Computed values

RbTl$_{2}$BSe$_{3}$ (space group P2$_{1}$/m)
functional: r2SCAN+rVV10 shifted to the HSE06 gap
theoretical energy difference ΔE (absorption onset minus band gap): 0.47 eV
absorption threshold for vertical transitions at α = 10 μm⁻¹: 2.73 eV
coefficient of direct absorption for 589 nm light: 0.28 per μm
maximum theoretical PV efficiency for a 0.5-micrometer-thick absorber (direct absorption only): 15.0 %

ZnCrF6 (space group R-3), +2.4% uniaxial strain along [0001], other dimensions held
functional: DFT-PBEsol
largest on-site spin moment: 1.713 μ_B
strain-induced change in total energy: 1.942 meV/atom
uniaxial stress (+ tensile, − compressive): 2.131 GPa

KBeSiH$_{5}$ (space group C2/m)
functional: G0W0@r2SCAN
theoretical direct bandgap E$_{g}$,dir (G0W0 with SOC): 5.72 eV
theoretical G0W0+SOC direct–fundamental gap difference: 0.10 eV

PtPdHgIn (space group Pmmm), at 16 GPa
functional: SCAN+rVV10
density of states N(E) averaged over approximately E$_{F}$ ± 0.2 eV: 0.391 states/eV per atom
average Fermi velocity: 7.268 10⁵ m/s

NiPt (space group C2/m)
functional: DFT (r2SCAN)
total magnetic moment per atom: 0.62 μB per atom
experiment: Ni0.5Pt0.5 (alloy, Fm-3m): saturation moment per atom 0.22 μB (average moment per atom)

AuGaSe$_{2}$ (space group C2/m), cell parameters taken from AuAlSe$_{2}$
functional: WC
density of states N(E) averaged over approximately E$_{F}$ ± 0.2 eV: 0.073 states/eV per atom

Cs$_{2}$LiScCl$_{6}$ (space group Fm$\bar{3}$m)
functional: r2SCAN+rVV10 shifted to the HSE06 gap
absorption threshold for vertical transitions at α = 10 μm⁻¹: 5.65 eV
coefficient of direct absorption for 589 nm light: 0.00 per μm
maximum theoretical PV efficiency for a 0.5-micrometer-thick absorber (direct absorption only): 0.0 %

CsK$_{2}$Br$_{3}$ (space group Immm), (010) facet, 3.4 Å thick
functional: PBEsol+D3(BJ)
remark: doubtful: it includes the strain energy of another functional's geometry
surface energy: 0.20 J/m^2

PdCuGa$_{4}$ (space group I4/mcm)
functional: DFT (r2SCAN)
gallium 4p occupation number per atom: 2.0
DOS-weighted average of E − E$_{F}$ over occupied Ga 4p states: -3.87 eV

Zr$_{5}$Ni$_{4}$P$_{4}$ (space group I4/m)
functional: DFT (r2SCAN)
C16: 3.9 GPa

Pr$_{2}$Ti$_{2}$O$_{5}$S$_{2}$ (space group I4/mmm)
functional: DFT (r2SCAN)
hole effective mass in the ab plane: 0.46 m₀

AgIn$_{2}$AsS$_{2}$ (space group P$\bar{4}$m2)
functional: DFT (r2SCAN)
formation energy: -0.49 eV atom⁻¹

SrPdIn (space group Pbcm)
functional: DFT (r2SCAN)
Sr 4d projected DOS at the Fermi level (states/eV per Sr atom): 0.37
Pd 4d projected DOS at the Fermi level (states/eV per Pd atom): 0.14
In 5s projected DOS at the Fermi level (states/eV per In atom): 0.064
In 5p projected DOS at the Fermi level (states/eV per In atom): 0.56

CsRb$_{2}$TlBi$_{2}$ (space group Ibam)
functional: r2SCAN+rVV10
E$_{hull}$: 47 meV/atom
E$_{coh}$: 2.04 eV atom⁻¹
density: 5.37 g cm⁻³
energy of formation including the spin-orbit interaction: -0.421 eV atom⁻¹

NaY(PO$_{4}$)F (space group C2/m), substitutional magnesium on the sodium site, under the most favorable growth conditions for the defect
functional: r2SCAN with HSE06 band edges
defect formation energy with E$_{F}$ halfway between the VBM and CBM: 1.20 eV

Lu$_{4}$Hf$_{3}$O$_{12}$ (space group P$\bar{1}$), neutral hafnium monovacancy, Hf-rich chemical potentials, position 2i, (x, y, z) = (0.15, 0.6, 0.33)
functional: DFT (r2SCAN)
energy of formation with atoms fixed at their unrelaxed positions: 18.33 eV
net magnetic moment change Δμ: 2 μ_B

monoclinic sodium lead uranium telluride Na₂Pb₃UTe₆ (space group C2/m)
functional: r2SCAN+rVV10
magnitude of the U spin magnetic moment with spin-orbit coupling: 2.04 μ_B

Ca3Ag2Zn2Sb4 (space group P-3m1)
functional: r2SCAN+rVV10
density of states at the Fermi level: 0.068 per eV per atom

rhombohedral rubidium potassium silver antimonide RbK₂Ag₃Sb₂ (space group R3̄m), Ag-site Au, 1 in 12
functional: PET-OMat-S (machine-learned potential)
ΔE$_{sub}$: -0.39 eV

AgMnTe$_{3}$ (space group R$\bar{3}$)
functional: r2SCAN+rVV10
Bader volume averaged over Ag sites: 20.6 Å3
Bader volume averaged over Mn sites: 12.3 Å3
Bader volume averaged over Te sites: 32.8 Å3

Ti$_{4}$Mo$_{3}$ (space group I4/mmm), cell parameters taken from V$_{4}$Mo$_{3}$
functional: N12
density of states N(E) averaged over approximately E$_{F}$ ± 0.2 eV: 1.401 states/eV per atom

TaNi$_{5}$Zn$_{2}$ (space group I4/mmm), (001) facet
functional: the study of adsorption in HSE06+D4 (starting from r2SCAN's structures)
adsorption energy of hydrogen from HSE06 with the D4 dispersion correction: -0.69 eV
CO adsorption energy (HSE06+D4): -1.89 eV
difference in adsorption energies (H minus CO) at the HSE06-D4 level: 1.21 eV

YCrTeO$_{6}$ (space group P$\bar{3}$1c)
functional: r2SCAN+U
elastic shear modulus: 79.7 GPa
modulus of elasticity: 205 GPa
Poisson's ratio: 0.29
density: 5.48 g cm⁻³
bulk modulus of elasticity: 157 GPa
universal elastic anisotropy (A$_{U}$): 0.44

K$_{3}$TiTa$_{2}$O$_{9}$ (space group P$\bar{3}$m1), neutral oxygen self-interstitial, calculated in a cell of 30 atoms
functional: r2SCAN+rVV10
density of states N(E) averaged over approximately E$_{F}$ ± 0.4 eV: 0.233 states/eV per atom